Compound; Symmetry; Case; lab value; Theory; Result
SrV2O6; C2/m; at 2 GPa; SrV2O6 (Pnma) at ambient pressure: volume 12.49 Å³/atom (diffraction); PET-MAD-S 1.6 (machine-learned potential); volume 13 Å³/atom
ScZrMnNi3; R3m; -; -; DFT-r2SCAN; "states at the Fermi level per eV per atom of its element (Sc 3d) 0.73; states at the Fermi level per eV per atom of its element (Zr 4d) 0.99; states at the Fermi level per eV per atom of its element (Mn 3d) 0.52; states at the Fermi level per eV per atom of its element (Ni 3d) 0.41"
Cs2MgH4; I4/mmm; +2.4% biaxial strain in the (100) plane, other dimensions held; -; DFT-PBEsol; static permittivity 9
BaPtMnGa; Cm; -; -; DFT-r2SCAN; "lattice constant a 7.741 Å; lattice constant b 4.469 Å; lattice constant c 6.309 Å; density 7.618 g/cm³; mean distance to the nearest neighbour 2.740 Å; mean distance from Pt to its 6 nearest neighbours 2.629 Å"
Sn2SbSe; P4/mmm; -; -; DFT-r2SCAN; volume 28 Å³/atom
Al7BN8; Cm; holes; -; HSE06 + SOC; highest power factor over relaxation time (with a coefficient of at least 100 microvolt per K, 300 K) 7.8 ×10¹⁰ W/(m K² s)
MgRhPtIn; F-43m; -; -; DFT-r2SCAN; "permittivity at 633 nm (ε1) -3.8; permittivity at 633 nm (ε2) 13"
ZnGaAlO4; Imma; at 300 K; -; DFT-r2SCAN; "cubic forces at classical thermal displacements percent of harmonic 13; four phonon percent of heat carrying phonons scattering 3; tunnelling percent of conductivity 2"